Compound, Space group, Case, Method, Remark, Result, lab value
Sr3Sc2O5Cl2, "I4mm, No. 107", -, HSE, -, cell volume per atom 19 Å^3/atom, -
α-cristobalite SiO2, P41212, -, r²SCAN, -, lowest zone-centre optic mode frequency (negative when imaginary) 51.24 cm^-1, -
indium oxide (In2O3), "P3121, No. 152", "+1% biaxial strain in the (11-20) plane, other dimensions held", r²SCAN, -, strain energy E_s 2.380 meV/atom; average in-plane stress (tensile positive) 3.535 GPa, -
xenotime yttrium phosphate, -, -, HSE, without LO-TO splitting, highest phonon wavenumber at q = 0 (without LO–TO splitting) 1074 cm^-1, "highest zone-centre phonon = 1056 cm⁻¹ (295 K, micro-Raman)"